formula, symmetry, case, expt., functional, remark, result
tetragonal InZnSb, P4/nmm, -, -, DFT (PBEsol), -, lowest Γ-point phonon frequency excluding acoustic modes (imaginary reported as negative) 41.27 cm⁻¹
cubic Nb6RhIn, Pm-3, -, -, r2SCAN meta-GGA, -, ρ_calc 9.04 g/cc; energy above the convex hull of competing phases 31 meV atom⁻¹; cohesion energy 5.97 eV per atom; density of states at the Fermi energy 1.13 per eV per atom
CsYMgTe2S, Cmcm, -, -, HSE06 hybrid DFT, -, calculated band gap 2.5 eV
monoclinic MgFeOF3, Cc, -, -, r²SCAN+U, -, ΔH_f -2.9 eV per atom
trigonal V2WCN2, P3m1, -, -, PET-MAD-S 1.6 (machine-learned potential), -, lowest Γ-point phonon frequency excluding acoustic modes (imaginary reported as negative) 167.9 cm⁻¹
"crystal of WSe2 with niobium doping of 10^20.7 per cm³, thermally annealed at 425 °C following 1100 °C growth at anion share 0.3 under hydrogen at 10^−3.5 bar", -, -, -, VASP (PBEsol), -, log10 p (cm^-3) 20.70; acceptor ionization energy E_A 0.0789 eV; log₁₀ solid solubility (cm⁻³) 21.23; chemical potential excess over saturation -0.383 eV
tetragonal niobium oxide phosphate, P4/n, -, -, r2SCAN meta-GGA, -, ε_∞ (r2SCAN) 3.89
hexagonal CaMg2(SO4)3, P6_3/m, start: r²SCAN, -, GW (G₀W₀@r²SCAN), -, calculated band gap 9.8 eV
orthorhombic YSI, Pmmn, -, -, r²SCAN+D4, -, minimum splitting between the top two valence bands near the VBM 0.00 eV; effective hole mass m_h* along the direction of smallest mass 0.83 m0; effective hole mass m_h* along the direction of largest mass 1.42 m0; energy separation between the highest and second-highest valence bands at the VBM k-point 0.20 eV; ratio of maximum to minimum in-plane electron effective mass 1.2; smallest principal electron effective mass in the layer plane 1.06 m0
NiAs-type nickel monoantimonide, -, -, volume = 17.28 Å³/atom (diffraction), TPSS, -, volume per atom 17 Å3/atom
monoclinic TaRe2Te3, Pm, -, -, r²SCAN+rVV10, -, magnetization M 0.0 μB/atom
monoclinic Ca4BiBr5, C2/m, "gap: HSE06, wavelength: 589, thickness: 500", -, r²SCAN+rVV10, -, calculated Kane energy at the minimum direct band gap 1.20 eV
trigonal Pb2Os(CN)6, P-3, -, -, r²SCAN+rVV10, -, magnetization M 0.0 μB/atom
silver subfluoride (Ag2F), P-3m1, +2% uniaxial strain along [1-100], -, r2SCAN meta-GGA, without LO-TO splitting, top zone-centre optical mode 259 cm⁻¹
YAuSi, P63/mmc, (10-12) surface, -, r2SCAN meta-GGA, -, surface energy γ 1.2 J m-2
SrFe2O4, P-31m, -, -, r2SCAN meta-GGA, -, ρ_calc 4.32 g/cc; energy above the convex hull of competing phases 21 meV atom⁻¹; cohesion energy 5.36 eV per atom